Calculated properties

Compound  Space group  Case  Functional  Remark  Result  measured
NaS2Tb  R-3m, No. 166  -  DFT-r2SCAN  -  electron effective mass for density of states calculations 1.4 mₑ; 300 K effective density of conduction-band states NC 4e+19 cm⁻³; CB1–CB2 separation 2.78 eV; hole eff. mass 1.1 mₑ; mh* (DOS) 2.2 mₑ; 300 K effective density of valence-band states NV 8.1e+19 cm⁻³  -
Mo3Se3Tl  P6_3/m, No. 176  -  DFT-HSE06  -  theoretical Eg (with SOC) 0.00 eV  band gap = 0 eV (a metal, no gap)
Na3MoO3F3  R3  -  DFT-r2SCAN  -  electron effective mass for density of states calculations 3.3 mₑ; 300 K effective density of conduction-band states NC 1.5e+20 cm⁻³; CB1–CB2 separation 0.34 eV; hole eff. mass 14 mₑ; mh* (DOS) 24 mₑ; 300 K effective density of valence-band states NV 3e+21 cm⁻³  -
S3SbY  P2_1/m, No. 11  T/K = 600  r2SCAN+rVV10  -  phonon frequency below which 50% of the heat is carried for a grain size of 100 nm 59 cm-1; phonon frequency below which 90% of the heat is carried for a grain size of 100 nm 168 cm-1  -
RbK2TbV2O8  P-3m1  -  r2SCAN shifted to the HSE06 gap  -  refractive index perpendicular to the c axis at 589 nm 1.84; refractive index n in the crystallographic c direction at λ = 589 nm 1.91  -
AlO6Ru2  P321, No. 150  -  DFT-r2SCAN  -  magnetic moment 0.0 μB per atom  -
α-AlCaF5  -  -  DFT-r2SCAN  -  convex hull distance ΔE_hull 5 meV per atom; E_coh per atom 5.46 eV per atom; density 2.94 g/cm³  -
Ga6LaRu  P4/mmm, No. 123  -  DFT-r2SCAN  -  shear modulus μ 37.4 GPa; E 98.8 GPa; Poisson's ratio 0.32; density 7.26 g/cm³; inverse volume compressibility 91.6 GPa; universal anisotropy 0.06  -
Li3Cu2F7  Cmc21  -  DFT-r2SCAN  -  convex hull distance ΔE_hull 32 meV per atom; E_coh per atom 4.03 eV per atom; density 3.83 g/cm³  -
F6NpRb3  P2_1/c, No. 14  -  DFT-r2SCAN  -  convex hull distance ΔE_hull 47 meV per atom; E_coh per atom 4.57 eV per atom; density 4.57 g/cm³; formation enthalpy with spin-orbit coupling -3.358 eV per atom  -
ScNiRh  Imma  -  DFT-r2SCAN  -  density 7.74 g/cm³; formation energy ΔEcp relative to the most competing phases 72 meV per atom; E_coh per atom 5.35 eV per atom; density of states at the Fermi level 0.98 per eV per atom  -
LiNdO6Ti2  Pmc2_1, No. 26  -  DFT-r2SCAN  -  effective mass of electrons along the crystallographic b axis 2.8 mₑ; me* along c 3.2 mₑ; electron effective mass along the a axis 6.4 mₑ  -
Ga3Rh  P4_2/mnm, No. 136  -  LAK  -  a-axis length 6.555 Å; cell parameter along the c axis 6.789 Å  a = 6.481, c = 6.527 Å (powder XRD)
Pnma Co2Si(101)/P-3m1 CaMg2As2(0001) interface  -  -  r2SCAN+rVV10  this method failed a lab check: work of separation  separation work 1.88 J/m2  -
Br5LiNa2Zn  Cmc2_1, No. 36  -  r2SCAN+rVV10  -  minimum Zn–Br interatomic distance 2.35 Å; minimum Li–Br interatomic distance 2.55 Å; minimum Na–Br interatomic distance 2.93 Å  -
BiSiTe3  P-31m, No. 162  -  HSE06 + SOC  -  intrinsic electrical conductivity divided by the relaxation time at 300 K 0.00099 ×10¹⁸ per Ω m s; intrinsic electrical conductivity divided by the relaxation time at 600 K 0.080 ×10¹⁸ per Ω m s; intrinsic electrical conductivity divided by the relaxation time at 900 K 0.47 ×10¹⁸ per Ω m s  -
InAl4P3Sb2  R3m  -  r2SCAN+SOC  doubtful: it includes the strain energy of another functional's geometry  enthalpy of formation -0.4 eV per atom  -
HfIr2Sn  P6_3/mmc, No. 194  -  DFT-r2SCAN  -  PDOS(EF) of hafnium 5d orbitals per eV per atom of Hf 0.57; PDOS(EF) of iridium 5d orbitals per eV per atom of Ir 0.62; PDOS(EF) of tin 5s orbitals per eV per atom of Sn 0.021; PDOS(EF) of tin 5p orbitals per eV per atom of Sn 0.42  -
F3Sc  Pm-3m, No. 221  -  LAK  -  volume 16 Å³/atom  volume = 16.15 Å³/atom (300 K, diffraction)
O12Rh2Se4Sr  P2/m, No. 10  -  DFT-r2SCAN  -  high-frequency relative permittivity 4.57; ionic contribution to the dielectric constant 3.83; real part of the refractive index 2.14; birefringence magnitude 0.148; normal-incidence reflectivity from ε∞ 0.132; αel 34.4 Å³ per formula unit  -
Hf3Si  Pm-3m, No. 221  -  DFT-r2SCAN  -  interband ε2 at 3 eV 15; interband ε2 at 5 eV 11  -
Cu4La3Zn7  C2/m, No. 12  -  DFT-r2SCAN  -  theoretical Eg 0.0 eV  -
AlPu3S6  Cmc21  -  DFT-r2SCAN  -  separation of the two highest valence bands in the VBM spin channel 0.00 eV  -
MnTi2W2  I4/mmm, No. 139  -  r2SCAN + SOC  -  magnetocrystalline anisotropy energy per unit volume 0.98 MJ/m³; magnetic anisotropy energy (MAE) 0.48 meV per magnetic atom; μ₀H_a 9.1 T; hardness parameter κ 4.08; theoretical maximum energy product 15 kJ/m³; magnetization due to electron spin 0.27 T  -
Au2BaRh  R-3m, No. 166  -  DFT-HSE06  -  average DOS within approximately ±0.2 eV of the Fermi level 0.445 states/eV per atom; mean magnitude of the group velocity on the Fermi surface 6.536 10⁵ m/s  -
La3GaOS5  Pnma  -  DFT-r2SCAN  -  convex hull distance ΔE_hull 0.0 meV per atom; E_coh per atom 5.58 eV per atom; density 5.00 g/cm³  -
C14H8Cu2N6O  C2/c, No. 15  vacancy on the oxygen sublattice  DFT-HSE06  -  charge-state transition level (−/0) referenced to the VBM 1.28 eV; charge-state transition level (−/0) under the CBM 0.57 eV  -
Ba3C2Ni7  R-3m, No. 166  -  PBEsol+DMFT at 600 K with a fixed double counting  -  percentage of magnetic-ion-derived states at the poorer edge of the DMFT gap Eg, reported as 0 if Eg is zero or set by a wide band 0.00 %  -
ScNi  Cmcm  -  DFT-r2SCAN  -  reflectance dip wavelength 450 nm; reflectivity at the dip 49 %  -
ordered Zr0.5Ti0.5Si  Pmc2_1, No. 26  -  DFT-r2SCAN  -  enthalpy of formation -0.8 eV per atom  -
S2Ta3  I4/mmm, No. 139  u: 2.9, j: 0.48, double counting: fixed, bands: pbesol, kelvin: 600  PBEsol+DMFT at 600 K with U = 2.9 eV, J = 0.48 eV and a fixed double counting  -  percentage of magnetic-ion-derived states at the poorer edge of the DMFT gap Eg, reported as 0 if Eg is zero or set by a wide band 0.00 %  -
PbSe  P6_3mc, No. 186  -  r2SCAN + SOC  The undoped crystal's own electrons and holes change the coefficient by 10 μV/K or more up to 10¹⁸ per cm³ at 300 K, up to 10¹⁹ at 600 K and up to 10²⁰ at 900 K, and the second set's often at heavier doping and lower temperature too. Those values, of which some even have their sign reversed, hang on the gap, and on giving electrons and holes the same relaxation time. r2SCAN usually makes a gap too narrow. HSE06 gives these bands a gap of 0.11 eV  intrinsic Seebeck coefficient at 300 K 19 μV K⁻¹; intrinsic Seebeck coefficient at 600 K -30 μV K⁻¹; intrinsic Seebeck coefficient at 900 K -39 μV K⁻¹  -